Computed values

Fm-3m CoSi2(111)/Cm ScAl3N4(010) [wurtzite (11-20)] junction; r²SCAN+rVV10; minimum atom–atom distance between film and substrate: 1.69 Å; interfacial dipole energy: 2.34 eV
tetragonal TiWC2 (P4/mmm, tetragonal); r2SCAN; G-modulus: 228 GPa; Young's modulus: 557 GPa
calcite-type FeBO3 (R-3c, rhombohedral); r²SCAN+U; magnetic moment per atom: 0.00 μB per atom
hexagonal Ti3Ir2NiZn3 (P-62m, hexagonal), on the lattice of Ti3Ir2NiAl3; PBEsol; ab-plane electron-phonon resistivity at 300 K: 125.0 uOhm cm; c-axis electron-phonon resistivity at 300 K: 92.88 uOhm cm; electron-phonon mass enhancement parameter λ: 0.506; electron mean free path λ (300 K): 2.576 nm
Bi2OS2 (P4/nmm); HSE06; computed electronic band gap: 1.31 eV; vs observed: band gap = 0.99 eV (tetragonal layered, CeOBiS2 type, powder, diffuse reflectance)
monoclinic Hf2TaC2 (C2/c, monoclinic), sulfur at an interstitial site; r2SCAN; S binding energy (one added atom): 2.00 eV; relaxation volume Ω_rel of an interstitial sulfur atom: 10.2 Å^3; change in total magnetic moment of the cell on adding one S atom: 0.00 μ_B
monoclinic Pd2Au8Sn (C2/m, monoclinic); r2SCAN; bare intraband plasma frequency ħω_p: 6.19 eV; lowest principal unscreened plasma frequency: 5.94 eV; plasmonic quality factor −ε_1/ε_2 at 633 nm: 0.71; solar energy absorption of an opaque layer: 29 %; luminous transmittance T_lum for a 10 nm thin film: 31 %; width of the hyperbolic frequency range: 0.00 eV
hexagonal MoCrIr6 (P-6m2, hexagonal); r2SCAN; G-modulus: 186 GPa; Young's modulus: 472 GPa; Poisson's ratio (μ): 0.27; D_calc: 19.2 g/cm³; bulk modulus: 336 GPa; universal elastic anisotropy (A_U): 0.20
tetragonal Hf2NbAl (P4/mmm, tetragonal); r2SCAN; 5d orbital population per Hf atom (occupied states): 3.0; Hf 5d-band center vs. E_F (occupied states): -1.80 eV; 4d orbital population per Nb atom (occupied states): 4.4; Nb 4d-band center vs. E_F (occupied states): -1.54 eV; 3p orbital population per Al atom (occupied states): 2.4; Al 3p-band center vs. E_F (occupied states): -2.53 eV
ilmenite-type MgGeO3; r²SCAN+rVV10; LTC in the direction of easiest heat flow at 300 K from the phonon Boltzmann equation at the r2SCAN level: 19.36 W/mK
monoclinic Ba3SrIr2O9 (C2/c, monoclinic); r2SCAN; E_hull: 13 meV per atom; cohesive energy: 5.32 eV/atom; D_calc: 7.38 g/cm³; formation energy per atom including spin-orbit coupling: -2.145 eV/atom
rhombohedral AgRuO3 (R-3c, rhombohedral); r2SCAN; E_hull: 0.0 meV per atom; cohesive energy: 4.34 eV/atom; D_calc: 6.71 g/cm³
rhombohedral In2Al2AsBi3 (R3m, rhombohedral); r2SCAN (remark: doubtful: two programs disagree under PBEsol; metallic, and in good metals electrons carry most of the heat; the lattice part leaves out scattering by electrons, so may be too high); κ_l,avg (300 K): 6.022 W/mK; lattice thermal conductivity perpendicular to the c axis at 300 K: 7.260 W/mK; direction-averaged lattice contribution to the thermal conductivity at 300 K with every element isotopically pure: 6.024 W/mK
tetragonal Sr2AuZn4Al3 (P-4m2, tetragonal); r2SCAN; total DOS at the Fermi energy calculated with SOC: 0.50 per eV per atom
cubic PtPdCu2 (Fm-3m, cubic); MACE-MPA-0 (machine-learned potential) (remark: without LO-TO splitting); maximum zone-center phonon frequency (no LO-TO splitting): 195 1/cm
Cs2NaAsF6 (Fm-3m); r2SCAN; Cs-site V_zz: 0.00 ×10²¹ V/m²; Na-site V_zz: 0.00 ×10²¹ V/m²; As-site V_zz: 0.00 ×10²¹ V/m²; F-site V_zz: 8.27 ×10²¹ V/m²; η of the EFG at F: 0.00